First-principles data

Task: estimate the HSE result for C on N's site in Sr5Ti2N6 (C2/c) (site 8f at 0.21 0.1 0.43).
Answer: transition level above valence band (0/-1) 1.21 eV and transition level below conduction band (0/-1) 1.38 eV

Q: What does r²SCAN give for Ca3Ce2ThN6 (C2/m)?
A: The energy above hull is 8 meV/atom, the cohesive energy is 5.63 eV/atom, the density is 6.16 g/cm³ and the formation energy with spin-orbit coupling is -1.558 eV/atom.

Task: estimate the r²SCAN+rVV10 result for triclinic C8H8DyNO9 (P-1, no. 2) (remark: 4f levels left out).
Answer: energy above hull 113 meV/atom and density 2.61 g/cm³

Q: What does r²SCAN with HSE06 band edges give for substitutional P on the Si site in 21R-silicon carbide (3a site at (0, 0, 0.62))?
A: The transition level above valence band (+1/0) is 2.67 eV and the transition level below conduction band (+1/0) is 0.07 eV.
Measurements on SiC (6H, P63mc) find a defect level below the conduction band of 80 meV (for P, donor, hexagonal site). Measurements on SiC (phase not stated) find a defect level below the conduction band of 60 meV (for P, donor, hexagonal site).

Q: What does r²SCAN give for monoclinic CaY2ScS4 (P2/m, no. 10)?
A: The field gradient Vzz (Ca) is -0.23 ×10²¹ V/m², the field gradient's asymmetry (Ca) is 0.27, the quadrupole coupling size (Ca) is 0.226 MHz, the highest NQR line (Ca) is 0.048 MHz, the field gradient Vzz (Sc) is 0.16 ×10²¹ V/m² and the field gradient's asymmetry (Sc) is 0.94.

Task: estimate the r²SCAN+rVV10 result for trigonal KNaTiBr6 (P312, no. 149).
Answer: field gradient Vzz (Br) 20.7 ×10²¹ V/m², field gradient's asymmetry (Br) 0.09, quadrupole coupling size (Br) 155 MHz and highest NQR line (Br) 77.4 MHz

Task: estimate the HSE result for cubic Ti7AlN2 (Fm-3m, no. 225).
Answer: bulk modulus 181 GPa

Q: What does r²SCAN+rVV10 give for glassy Ge–Te–Se (15 at.% Ge, 10 at.% Te and 75 at.% Se) (remark: a learned potential made the glass; this method failed its lab check; its conductivities tend to be low)?
A: The Allen-Feldman thermal conductivity (600 K) is 0.129 W/(m K).

Task: estimate the r²SCAN result for trigonal YbGa2H2 (P-3m1, no. 164).
Answer: unscreened plasma energy of free electrons 2.12 eV, least unscreened plasma energy over polarisations 1.97 eV, lowest plasmon 14.46 eV, sunlight absorbed by an opaque piece 56 %, daylight through a 10 nm film 28 % and width of hyperbolic range 0.00 eV

Task: estimate the DD-RSH-CAM result for an Al interstitial defect in ceria (CeO2).
Answer: transition level above valence band (+3/+2) 3.25 eV and transition level below conduction band (+3/+2) 1.70 eV

Q: What does r²SCAN+rVV10 with HSE06 band edges give for a H interstitial defect in tetragonal AgCuAl2Te4 (I-42m, no. 121) (growth conditions giving the lowest defect formation energy)?
A: The formation energy with Fermi level in mid gap is 1.48 eV.

Q: What does r²SCAN give for VRhGa (P-62m) (remark: The state that began with all its spins parallel has lost its moments, and lies 46 meV per spin above this order in r2SCAN, which is far less than parallel spins do in the model. So its spins don't follow the model, and none of these values can be relied on)?
A: The mean spins with what they induce (V) is 0.79 μB.

Task: estimate the r²SCAN result for Ti2Ru3Al (P4/mmm).
Answer: resistivity times mean free path along worst axis 13.6 ×10⁻¹⁶ Ω m²

Q: What does PET-OMat-S+D3(BJ) (machine-learned potential) give for Sb substituting for Nb in ScNbO4 (Pnc2) (1 in 8)?
A: The substitution energy is 3.8 eV.

Task: estimate the r²SCAN with HSE06 band edges result for V on Mg's site in MgZn3S4 (I-42m) (in the growth that favours it most).
Answer: formation energy with Fermi level at valence band top (charge +3) -0.96 eV, formation energy with Fermi level at valence band top (charge +2) -1.10 eV, formation energy with Fermi level at valence band top (charge +1) -0.92 eV, formation energy with Fermi level at valence band top (charge 0) 1.21 eV and formation energy with Fermi level at valence band top (charge -1) 5.02 eV

Task: estimate the r²SCAN result for La3Au4Si2 (C2/m).
Answer: shear modulus 37.3 GPa, Young's modulus 98.5 GPa, Poisson ratio 0.32, density 9.81 g/cm³, hydrostatic bulk modulus 86.5 GPa and universal anisotropy index 0.29

Task: estimate the r²SCAN result for tetragonal CoCu2Al3 (P4/mmm, no. 123).
Answer: magnetisation 0.11 T and spin polarisation at Fermi level 26 %

Q: What does r²SCAN give for trigonal Ti2Ni3Zn (P-3m1, no. 164)?
A: The field gradient Vzz (Zn) is 0.46 ×10²¹ V/m², the field gradient's asymmetry (Zn) is 0.05, the quadrupole coupling size (Zn) is 1.35 MHz and the highest NQR line (Zn) is 0.404 MHz.

Q: What does r²SCAN give for AlB2-type manganese diboride (P6/mmm, no. 191) (temperature: 300 K)?
A: The cubic forces at classical thermal displacements percent of harmonic is 15, the four phonon percent of heat carrying phonons scattering is 11 and the tunnelling percent of conductivity is 0.00.

Q: What does HSE give for the (110) surface of Cd4TeSe3 (P-43m) (ending in Cd2TeSe over Cd2Se2, from the bulk band edges)?
A: The surface electron affinity is 4.7 eV.

Q: What does HSE give for orthorhombic Ag2HgOCl2 (Cmc21, no. 36)?
A: The calculated least direct gap is 2.35 eV, the calculated band gap with spin-orbit coupling is 2.01 eV and the calculated least direct gap with spin-orbit coupling is 2.35 eV.

Task: estimate the HSE result for monoclinic Ba2Hf3O8 (C2/m, no. 12).
Answer: calculated band gap 5.7 eV

Q: What does HSE give for rhombohedral Ca2ZrPbO6 (R3, no. 146)?
A: The hole mass (harmonic mean over directions) is 2.292 m_e, the shear modulus (Hill average) is 68.28 GPa, the Young's modulus (Hill average) is 177.0 GPa, the elastic constant C11 is 261.4 GPa, the elastic constant C12 is 121.2 GPa and the elastic constant C13 is 93.09 GPa.

Task: estimate the B3LYP result for antifluorite beryllium carbide.
Answer: formation energy -0.4 eV/atom
As measured, it has a formation enthalpy of -28 kcal/mol (298 K).

Q: What does HSE06+D3(BJ) give for tetradymite-type Bi2Te2Se (R-3m) (+5.4% shear strain between [11-20] and [1-100]) (remark: without LO-TO splitting)?
A: The highest zone-center phonon frequency is 163 cm-1.
Experimentally, unstrained Bi2Te2Se (R-3m) has a highest zone-centre phonon of 154.7 cm⁻¹ (4 K, Raman scattering).

Task: estimate the r²SCAN result for RuMo2Se4 (P-1).
Answer: energy above hull 0.0 meV/atom, cohesive energy 4.62 eV/atom and density 6.65 g/cm³

Task: estimate the r²SCAN result for tetragonal ZrAu (P4/mmm, no. 123).
Answer: volume 20 Å³/atom

Q: What does r²SCAN give for tetragonal La4CuGa3 (P4/mmm, no. 123)?
A: The field gradient Vzz (Cu) is -1.12 ×10²¹ V/m², the field gradient's asymmetry (Cu) is 0.00, the quadrupole coupling size (Cu) is 5.97 MHz and the highest NQR line (Cu) is 2.98 MHz.

Q: What does r²SCAN+U+rVV10 give for rhombohedral Ca3VCl8 (R-3m, no. 166)?
A: The hole mass (in the ab plane) is 25 m_e and the hole mass (along c) is 39 m_e.

Q: What does r²SCAN+rVV10 give for orthorhombic TlNiUTe3 (Cmcm, no. 63)?
A: The formation energy is -0.6 eV/atom.

Q: What does r²SCAN give for Sc2AsS (P63/mmc)?
A: The electrons per atom (filled shells, Sc 3d) is 1.9, the band centre from the Fermi level (filled shells, Sc 3d) is -3.16 eV, the electrons per atom (filled shells, As 4s) is 1.6, the band centre from the Fermi level (filled shells, As 4s) is -11.56 eV, the electrons per atom (filled shells, As 4p) is 4.1 and the band centre from the Fermi level (filled shells, As 4p) is -3.39 eV.

Q: What does r²SCAN+rVV10 shifted to the HSE06 gap give for rhombohedral ordered K0.5Li0.5GaBr4 (R-3, no. 148)?
A: The refractive index at 589 nm (across c) is 1.89 and the refractive index at 589 nm (along c) is 1.87.